When a (0 1 0)-oriented Ti10Al3Sb3 surface [Fmm2] is calculated with DFT-r2SCAN, the vacuum work function is 3.72 eV. We ran DFT-PBEsol on a copper-on-ruthenium substitution (site 2 of 5) in Ru5Ni3 [P3m1] (5% Cu-doped) and found that its near-Fermi-level density of states (DOS, window half-width ≈ 0.4 eV) is 1.272 states/eV per atom, its spin polarization near the Fermi level is -5.38 % and its highest spin magnetic moment among all atomic sites is 0.184 μ_B. When SrGa2O4 [P2_1/c] is calculated with DFT-r2SCAN, the average volume per atom is 14.3 Å³ per atom. In experiments on it, the volume is 14.42 Å³/atom (diffraction). We ran DFT-r2SCAN on Ba3Al10GeO20 [C2/m] (300 K) and found that its 100 × F_cubic/F_harmonic at classical thermal displacements is 14, its four-phonon scattering as a percentage of all scattering of heat-carrying phonons is 9 and its percent of lattice heat conduction due to interband phonon tunneling is 12. We ran DFT-HSE06 on Nb3CrMo4 [P4/mmm] and found that its lowest q = 0 optical phonon frequency ν_opt (minus sign if imaginary) is 62.09 cm^-1. When C12H16O2 [P21/c] is calculated with r²SCAN+rVV10, the ΔE(VB1–VB2) is 0.00 eV. When cubic Nb(110) grown on monoclinic B4C(010) is calculated with r²SCAN+rVV10, the minimum atom–atom distance between film and substrate is 2.15 Å. When LaZnGeF [P4/nmm] is calculated with DFT-r2SCAN, the ε2^inter(3 eV) is 16 and the ε2^inter(5 eV) is 7.9. When the 4H SiC(10-10)/TiO2(110) (P4_2/mnm) heterojunction is calculated with r²SCAN+rVV10 with HSE06 band edges, the valence band offset of SiC with respect to TiO2 is 2.16 eV and the conduction band offset of SiC with respect to TiO2 is 1.92 eV. We ran DFT-PBEsol on TiRhPtAu [Pmmm] and found that its lowest q = 0 optical phonon frequency ν_opt (minus sign if imaginary) is 97.42 cm^-1. We ran r²SCAN shifted to the HSE06 gap on Mg3AsN [R-3c] and found that its computed absorption edge offset above Eg is 0.06 eV, its photon energy at which the direct absorption coefficient reaches 10 μm⁻¹ is 2.76 eV, its coefficient of direct absorption for 589 nm light is 0.00 per μm and its ideal solar cell efficiency for a 0.5 μm thick absorber with direct absorption only is 15.6 %. We ran SCAN+rVV10 on KHgCl3 [Pm-3m] and found that its enthalpy of formation is -1.31 eV per atom. When KHgCl3 (phase not stated) is measured, the formation enthalpy is -671.1 kJ/mol. We ran BEEF-vdW, on RPBE's structures on the (121) surface of Fe4Ga [I4/m] and found that its E_ads of COOH (BEEF-vdW) is -1.02 eV, its BEEF-vdW adsorption energy difference (COOH minus HCOO) is 0.69 eV and its E_ads of HCOO (BEEF-vdW) is -1.71 eV. We ran r²SCAN+rVV10 shifted to the HSE06 gap on C13H10ClI2N [C2/c] and found that its real part of the refractive index at 589 nm with the electric field 20° off the a axis is 2.02, its RI at 589 nm (along b) is 2.04 and its index of refraction at 589 nm for light polarized 12° from the c-axis is 3.31. When TeF4 [P2_12_12_1] is calculated with r²SCAN+rVV10, the phonon cutoff frequency is 681 cm^-1, the frequency of the uppermost LO branch as q → 0 is 681 cm^-1, the average phonon wavenumber is 275 cm^-1, the Debye temperature ΘD based on the mean phonon frequency ⟨ω⟩ is 528 K, the maximum phonon gap width Δω_max is 106 cm^-1 and the phonon zero-point energy EZP is 51.2 meV/atom. When Ca3Zn2Ge4 [C2/m] is calculated with DFT-r2SCAN, the stiffness matrix element C46 is -4.3 GPa. When PrFe(CN)6·4H2O [Cmcm] is calculated with DFT-HSE06 (remark: 4f levels left out), the computed smallest direct band-gap energy Eg,dir is 3.03 eV. We ran r²SCAN+rVV10 on K3Tl5Br8 [R-3m] and found that its principal EFG component Vzz at the K site is -0.054 ×10²¹ V/m², its EFG asymmetry parameter η at the K site is 0.02, its absolute value of the nuclear quadrupole coupling constant of potassium is 0.079 MHz and its highest ν_NQR(K) is 0.040 MHz. We ran DFT-r2SCAN on LaNbRh2Bi2 [Pmn21] and found that its electron DOS mass mde is 1.2 m0, its Nc at 300 K is 3.3e+19 cm⁻³, its energy separation to the next conduction band is 0.00 eV, its mh* is 1.7 m0, its DOS effective mass m*_DOS (holes) is 3.1 m0 and its NV (300 K) is 1.4e+20 cm⁻³. When a (1 0 1)-oriented SrAg2Sn2 surface [I4/mmm] (outermost layer half a layer of Sr, subsurface Ag) is calculated with DFT-r2SCAN, the E_surf is 0.72 J m-2. When Nb2Pt [I4/mcm] (P = 9 GPa) is calculated with DFT-r2SCAN, the average volume per atom is 17.1 Å³ per atom. We ran DFT-PBEsol on CsLiZrF6 [P312] and found that its average volume per atom is 18.5 Å³ per atom. When a titanium-on-aluminum substitution in wurtzite AlN [P6_3mc] is calculated with DD-RSH-CAM, the trap level Et − Ev (+1/0) is 3.63 eV and the trap level Et − Ev (0/−1) is 5.71 eV. We ran DFT-r2SCAN on Sc3AlC3 [Pmma] and found that its PDOS(EF) of scandium 3d orbitals per eV per atom of Sc is 0.37, its PDOS(EF) of aluminum 3p orbitals per eV per atom of Al is 0.23 and its PDOS(EF) of carbon 2p orbitals per eV per atom of C is 0.13. When MnOF [C2/m] is calculated with DFT-HSE06, the magnitude of the largest Mn magnetic moment within atomic spheres is 3.35 μ_B. We ran DFT-r2SCAN on TiPd4Au3 [I4/mmm] (remark: metallic, and in good metals electrons carry most of the heat) and found that its B/G ratio is 3.61, its longitudinal sound velocity vL is 4.11 km s⁻¹, its vt is 1.85 km s⁻¹, its average sound speed v_avg is 2.08 km s⁻¹, its T_Debye is 247 K and its lower limit of lattice thermal conductivity is 0.69 W/(m K). When Co7NiSi16 [Fm-3m] is calculated with DFT-r2SCAN, the wavelength of the dip in R(λ) is 620 nm and the reflectivity at the dip is 22 %. When Ag4HfSe4 [I-42m] is calculated with r²SCAN+rVV10, the in-plane (ab) hole effective mass is 1.1 m0 and the hole effective mass along the c axis is 14 m0. We ran r²SCAN+rVV10 on CoS6F2 [P-1] and found that its TMF is 28 K, its Curie–Weiss θ is -28 K, its spin-wave bandwidth is 4.9 meV and its spin-wave velocity vsw (maximum) is 2.7 km s⁻¹. When Ba4SbI5 [C2/m] is calculated with DFT-r2SCAN, the average distance from I to its 3 nearest neighbors is 3.524 Å. When Sr2AuN [R-3m] is calculated with DFT-r2SCAN, the u_rms of Sr along c at 298 K is 0.135 Å, the r.m.s. amplitude of thermal vibration of Sr transverse to the c-axis at T = 298 K is 0.100 Å, the u_rms of Au along c at 298 K is 0.109 Å, the r.m.s. amplitude of thermal vibration of Au transverse to the c-axis at T = 298 K is 0.270 Å, the u_rms of N along c at 298 K is 0.133 Å and the r.m.s. amplitude of thermal vibration of N transverse to the c-axis at T = 298 K is 0.099 Å. We ran DFT-r2SCAN on CoRhSb2 [P-3m1] and found that its R at λ = 450 nm is 40 %, its R at λ = 550 nm is 48 %, its R at λ = 633 nm is 53 % and its R at λ = 650 nm is 54 %.